Simulation summary

r2SCAN+rVV10 gives a Nb₂CS₂ contact to 1L-BiOBr a work of separation without relaxation of 0.255 J m-2, an interfacial spacing of 3.26 Å, a work function Φ of the contact of 5.74 eV and a ΔE_vac on adding the sheet of -0.0938 eV. DFT-HSE06 predicts that a H–H defect pair (Hᵢ–Hᵢ) in zircon-type ZrSiO₄ (remark: shallow levels aren't counted) has a q_max (most positive stable charge) of 2 e and a lowest stable q of -2 e. r2SCAN with spin–orbit coupling predicts that electrons in KGaH4 in Pnma has a 900 K Seebeck coefficient when doped to 1e+18 carriers per cubic centimeter of -761 μV K⁻¹, a 900 K Seebeck coefficient when doped to 1e+19 carriers per cubic centimeter of -562 μV K⁻¹, a 900 K Seebeck coefficient when doped to 1e+20 carriers per cubic centimeter of -364 μV K⁻¹ and a 900 K Seebeck coefficient when doped to 1e+21 carriers per cubic centimeter of -168 μV K⁻¹. DFT-r2SCAN gives Ag2BiAsO6 in C2 (+1.2% uniaxial strain along [100]) a lowest Γ-point phonon frequency excluding acoustic modes (imaginary reported as negative) of 63.88 cm-1. DFT-r2SCAN gives YMgRu in P21/c a σ_abs/V for a small spherical nanoparticle in water at λ = 400–700 nm of 15 μm²/μm³ and a σ_abs/V for a small spherical nanoparticle in water at λ = 700–1350 nm of 4.5 μm²/μm³. DFT-r2SCAN predicts that ErCo₆Ge₆ in P6/mmm has a Re ε_r at 633 nm wavelength of 6.6 and an optical dielectric constant (imaginary part, 633 nm) of 15. r2SCAN+U predicts that BaDy2NiO5 in Immm has a volume per atom of 13.7 A^3/atom. Experiment gives it a volume of 13.75 Å³/atom (diffraction). HSE06 with spin–orbit coupling predicts that hole transport in Ag₂HgGeTe₃Se in Cm has a 900 K Seebeck coefficient when doped to 1e+18 carriers per cubic centimeter of -81 μV K⁻¹, a 900 K Seebeck coefficient when doped to 1e+19 carriers per cubic centimeter of 306 μV K⁻¹, a 900 K Seebeck coefficient when doped to 1e+20 carriers per cubic centimeter of 222 μV K⁻¹ and a 900 K Seebeck coefficient when doped to 1e+21 carriers per cubic centimeter of 110 μV K⁻¹.